Simulation summary

Ga₆N₂P₃As [P3m1, No. 156]
functional: LAK
remark: doubtful: it includes the strain energy of another functional's geometry
formation energy: -0.3 eV atom⁻¹

YZn₂ intermetallic [Imma, No. 74]
functional: r2SCAN
formation energy: -0.5 eV atom⁻¹
measured: formation enthalpy = -143.8 kJ/mol (powder, 298 K, zinc vapour pressure by dew point)

W₃Si₂O₁₃ [R3̄, No. 148]
functional: r2SCAN
formation energy: -2.5 eV atom⁻¹

Y₂Rh₃Zn intermetallic [R3̄m, No. 166]
functional: r2SCAN
formation energy: -0.8 eV atom⁻¹

Ni₆Co₅Pt intermetallic [Pm, No. 6]
functional: PBEsol
formation energy: 0.0 eV atom⁻¹

Ru₂AlGe (ruthenium aluminum germanide) [P4/mmm, No. 123]
functional: r2SCAN
formation energy: -0.5 eV atom⁻¹

AISe [R3̄m, No. 166]
functional: LDA
formation energy: -0.4 eV atom⁻¹
measured: AgInSe2 (I-42d): formation enthalpy = -241.8 kJ/mol, or -0.6265 eV/atom

La₃P₂O [Immm, No. 71]
functional: MACE-MPA-0 (machine-learned potential)
formation energy: -2.0 eV atom⁻¹

Li₂Sr₂ScAlN₄ [P2₁, No. 4]
functional: r2SCAN
formation energy: -1.1 eV atom⁻¹

V6ZnAu [Pm-3]
functional: HSE06
remark: doubtful
formation energy: 0.0 eV atom⁻¹

ZnInGaSe₂STe [P1, No. 1]
functional: r²SCAN+D3(BJ)
remark: doubtful: it includes the strain energy of another functional's geometry
formation energy: -0.7 eV atom⁻¹

Bi3GaSe6 [Pm]
functional: r²SCAN+rVV10
formation energy: -0.5 eV atom⁻¹

Cu₅Co₁₃O₂₄ (copper cobalt oxide) [C2, No. 5]
functional: r²SCAN+U
formation energy: -1.1 eV atom⁻¹

RaMn(SO₄)₂ [C2/m, No. 12]
functional: r²SCAN+U
formation energy: -2.2 eV atom⁻¹

Sc₂AgAuAl₂ intermetallic [P3, No. 143]
functional: rMS-RPBEl
remark: doubtful: it includes the strain energy of another functional's geometry
formation energy: -0.6 eV atom⁻¹

Ti₂Al₅Ag intermetallic [Amm2, No. 38]
functional: PBEsol
formation energy: -0.3 eV atom⁻¹